DFT results

Ru2Mo2Si3Ge (space group P4mm)
functional: LDA
average volume per atom: 13.1 Å3/atom

CsK3AuCl3 (space group Pm-3m)
functional: LDA
average volume per atom: 32.5 Å3/atom

Mg2CdZnO4 (space group I-42m)
functional: B3LYP
average volume per atom: 13.1 Å3/atom

PTeS2 (space group P1)
functional: PET-OMat-S (machine-learned potential)
average volume per atom: 34.4 Å3/atom

K3Te2S (space group P-62m)
functional: r2SCAN+rVV10
average volume per atom: 37.6 Å3/atom

ZrRuC (space group P-62m)
functional: r2SCAN
average volume per atom: 12.6 Å3/atom

Sc3Ru2Au (space group P-3m1)
functional: r2SCAN
average volume per atom: 17.1 Å3/atom

HgOS (space group P63)
functional: HSEsol
average volume per atom: 18.6 Å3/atom

LaPd4Zn (space group F-43m)
functional: PBEsol
average volume per atom: 17.6 Å3/atom

CaSnF6 (space group Fm-3m)
functional: r2SCAN
average volume per atom: 18.8 Å3/atom

Na3VSe4 (space group P-43m)
functional: r2SCAN+rVV10
average volume per atom: 42.9 Å3/atom

LaInN2 (space group I-42d)
functional: HSE06
average volume per atom: 18.4 Å3/atom

VNiGe (space group P21/m)
functional: r2SCAN
average volume per atom: 12.5 Å3/atom

PtCoO2 (space group R-3m)
functional: LDA
average volume per atom: 9.8 Å3/atom

ordered W0.75Mo0.25Te2 (space group P63/mmc)
functional: r2SCAN+rVV10
average volume per atom: 25.7 Å3/atom

NbSeSH (space group R3m), m/n superlattice, m = 2, n = 2
functional: r2SCAN+D3(BJ)
average volume per atom: 15.9 Å3/atom

CsTm2Cu3Se5 (space group Cmcm)
functional: r2SCAN
average volume per atom: 23.2 Å3/atom
observed: volume = 23.43 Å³/atom (diffraction)

Sc3GeTe2 (space group Fddd)
functional: r2SCAN
average volume per atom: 24.1 Å3/atom

MnIr2Sn (space group Fm-3m)
functional: PBEsol
average volume per atom: 15.3 Å3/atom

C7H6N2 (space group P21)
functional: HSE06+D3
average volume per atom: 9.5 Å3/atom
observed: volume = 9.55 Å³/atom (110 K, diffraction)

MgCd2ZnSSe3 (space group Pm)
functional: PBEsol
average volume per atom: 25.2 Å3/atom

Ca3Th2HfAs6 (space group C2/m)
functional: r2SCAN+rVV10
average volume per atom: 25.7 Å3/atom

Sn3Pb3S2Te4 (space group Pm)
functional: N12
average volume per atom: 30.8 Å3/atom

KNaNb2O6 (space group Pmma), 2 + 2 superlattice
functional: r2SCAN
average volume per atom: 12.5 Å3/atom